Calculated properties

In the lab, LaSi (Pnma) shows a = 8.38, b = 3.99, c = 6.02 Å (diffraction, on the paper's own axes) and a density of 5.43 g/cm³ (X-ray). Within r2SCAN meta-GGA, FeB-type LaSi is found to have a lattice constant a of 8.491 Å, a lattice constant b of 4.010 Å, a lattice constant c of 6.069 Å, a density of 5.368 g/cm³, a mean distance to the nearest neighbour of 2.835 Å and a shortest distance between two atoms of 2.513 Å.
monoclinic MoTaW₂ [Pm, #6] was studied in r2SCAN meta-GGA, where its lattice constant a equals 2.772 Å, its lattice constant b equals 4.501 Å, its lattice constant c equals 5.295 Å, its density equals 16.46 g/cm³, its mean distance to the nearest neighbour equals 2.752 Å and its β of the conventional cell equals 100.1 °.
WMo2S2Se4 [Cm] (+2.4% uniaxial strain along [010]) was studied in r2SCAN+D3(BJ), where its lattice constant a equals 15.89 Å, its lattice constant b equals 3.339 Å, its lattice constant c equals 7.361 Å, its density equals 7.005 g/cm³, its mean distance to the nearest neighbour equals 2.466 Å and its shortest distance from Se to its first shell of neighbours equals 2.512 Å.
In experiments on In3Rh (P42/mnm), a = 6.983, c = 7.111 Å (single crystal, single-crystal XRD). Within r2SCAN meta-GGA, tetragonal In₃Rh [P4₂/mnm, #136] is found to have a lattice constant a of 7.038 Å, a lattice constant c of 7.188 Å, a density of 8.345 g/cm³, a mean distance to the nearest neighbour of 2.662 Å, a shortest distance from In to its first shell of neighbours of 2.659 Å and a longest distance from In to its first shell of neighbours of 2.778 Å.
Measurements on LiNiO2 (R-3m) at ambient pressure find a density of 4.78 g/cm³. Measurements on LiNiO2 (hexagonal layered, R-3m) at ambient pressure find a = 2.885, c = 14.2 Å. Within r2SCAN meta-GGA, layered LiNiO₂ (pressure: 2 GPa) is found to have a lattice constant a of 2.846 Å, a lattice constant c of 13.98 Å, a density of 4.961 g/cm³, a mean distance to the nearest neighbour of 1.982 Å, a shortest distance from O to its first shell of neighbours of 1.948 Å and a longest distance from O to its first shell of neighbours of 2.084 Å.
trigonal HfMoN₄Zr₂ [P3m1, #156] was studied in r2SCAN meta-GGA, where its lattice constant a equals 3.088 Å and its lattice constant c equals 11.03 Å.
CdMgZn3O5 [P1] (+2.4% uniaxial strain along [010]) was studied in HSE06 hybrid DFT, where its lattice constant a equals 4.651 Å, its lattice constant b equals 5.853 Å, its lattice constant c equals 5.672 Å, its density equals 5.341 g/cm³, its mean distance to the nearest neighbour equals 2.003 Å and its shortest distance from O to its first shell of neighbours equals 1.969 Å.
In experiments on C5H3I2N (Fmm2), a = 6.804, b = 17.011, c = 6.196 Å (148 K, diffraction, on the paper's own axes). Within HSE06+D3, orthorhombic C₅H₃I₂N [Fmm2, #42] is found to have a lattice constant a of 6.998 Å, a lattice constant b of 17.26 Å, a lattice constant c of 6.223 Å, a density of 2.923 g/cm³, a mean distance to the nearest neighbour of 1.332 Å and a shortest distance from C to its first shell of neighbours of 1.080 Å.
monoclinic CaMoO₅Si [C2/c, #15] was studied in r2SCAN meta-GGA, where its lattice constant a equals 6.662 Å, its lattice constant b equals 8.799 Å and its lattice constant c equals 7.218 Å.
C_{Co} (site 2 of 5) in hexagonal Co₉Fe [P6̄m2, #187] (doped with 2.78% carbon) was studied in GGA-PBEsol, where its lattice constant a equals 2.448 Å, its lattice constant c equals 19.97 Å, its mean distance from the doped site to its 12 nearest neighbours equals 2.508 Å and its change in volume per atom equals -0.341 %.
In the lab, OPb (P4/nmm) shows a = 3.976, c = 5.025 Å (tetragonal) and a density of 9.34 g/cm³ (red, tetragonal (litharge), 303 K). litharge (OPb) was studied in r2SCAN+rVV10, where its lattice constant a equals 3.991 Å, its lattice constant c equals 4.989 Å, its density equals 9.327 g/cm³, its mean distance to the nearest neighbour equals 2.322 Å and its shortest distance from Pb to another atom equals 2.322 Å.
Within DFT-LDA, monoclinic Ge₂Os [C2/m, #12] is found to have a lattice constant a of 8.933 Å, a lattice constant b of 3.073 Å, a lattice constant c of 7.618 Å and a cell angle β of 119.15 degrees.
Within r2SCAN meta-GGA, Zr_{Ba} (site 1 of 2) in rhombohedral Ba₂CuPt [R3m, #160] (on 1 of 14 sublattice sites) is found to have a lattice constant a of 4.474 Å, a lattice constant c of 24.98 Å, a mean distance from the doped site to its 6 nearest neighbours of 2.788 Å and a change in volume per atom of -2.299 %.
Within GGA-PBEsol, A-type O₃Y₂ [P3̄m1, #164] is found to have a lattice constant a of 3.637 Å and a lattice constant c of 5.785 Å.
NbMn3Ga2C2 [P3m1] (spins ferromagnetic) was studied in GGA-PBEsol, where its lattice constant a equals 2.948 Å, its lattice constant c equals 12.36 Å, its density equals 7.519 g/cm³ and its mean distance to the nearest neighbour equals 2.140 Å.
tetragonal AgCuTi₂ [P4mm, #99] was studied in r2SCAN meta-GGA, where its lattice constant a equals 3.177 Å, its lattice constant c equals 6.130 Å, its density equals 7.169 g/cm³ and its mean distance to the nearest neighbour equals 2.680 Å.
rhombohedral Al₂GaInO₆ [R3̄, #148] was studied in r2SCAN meta-GGA, where its lattice constant a equals 5.081 Å, its lattice constant c equals 14.09 Å, its density equals 5.290 g/cm³, its mean distance to the nearest neighbour equals 1.900 Å, its shortest distance from Al to its first shell of neighbours equals 1.856 Å and its longest distance from Al to its first shell of neighbours equals 2.037 Å.
Within r2SCAN meta-GGA, hexagonal NW₃ [P6₃22, #182] (pressure: 12 GPa) is found to have a lattice constant a of 5.033 Å, a lattice constant c of 4.692 Å, a density of 18.25 g/cm³, a mean distance to the nearest neighbour of 2.076 Å, a shortest distance from N to its first shell of neighbours of 2.076 Å and a longest distance from N to its first shell of neighbours of 2.076 Å.
Within r2SCAN meta-GGA, Pb_{In} in hexagonal InSn [P6̄m2, #187] (on 1 of 18 sublattice sites) (remark: doubtful: the k-mesh, or the interpolation on it, may be too coarse) is found to have a lattice constant a of 3.275 Å and a lattice constant c of 5.787 Å.
Within r2SCAN+D3(BJ), triclinic Mo₂Se₃Te [P1̄, #2] is found to have a lattice constant a of 6.627 Å, a lattice constant b of 6.937 Å, a lattice constant c of 7.403 Å, a density of 6.884 g/cm³, a mean distance to the nearest neighbour of 2.561 Å and a mean distance from Te to its 3 nearest neighbours of 2.794 Å.
Within r2SCAN meta-GGA, orthorhombic NbNi₂Si₂Ta [Pmn2₁, #31] (pressure: 8 GPa) is found to have a lattice constant a of 3.632 Å, a lattice constant b of 6.128 Å, a lattice constant c of 6.951 Å, a density of 9.606 g/cm³, a mean distance to the nearest neighbour of 2.371 Å and a shortest distance from Si to its first shell of neighbours of 2.254 Å.
Measurements on S2V (P-3m1) find a = 3.221, c = 5.755 Å (octahedral coordination). 1T-S₂V [P3̄m1, #164] was studied in r2SCAN+D3(BJ), where its lattice constant a equals 3.247 Å, its lattice constant c equals 5.703 Å, its density equals 3.669 g/cm³, its mean distance to the nearest neighbour equals 2.352 Å, its shortest distance from S to its first shell of neighbours equals 2.352 Å and its longest distance from S to its first shell of neighbours equals 2.352 Å.
monoclinic CrMgO₄ [C2/m, #12] was studied in HSE06 hybrid DFT, where its lattice constant a equals 9.925 Å, its lattice constant b equals 9.144 Å and its lattice constant c equals 6.739 Å.
S_{N} (site 2 of 5) in rhombohedral Hf₃N₅TiZr [R3m, #160] (on 1 of 20 sublattice sites) was studied in r2SCAN meta-GGA, where its lattice constant a equals 3.202 Å, its lattice constant c equals 39.13 Å, its mean distance from the doped site to its 6 nearest neighbours equals 2.455 Å and its change in volume per atom equals 2.442 %.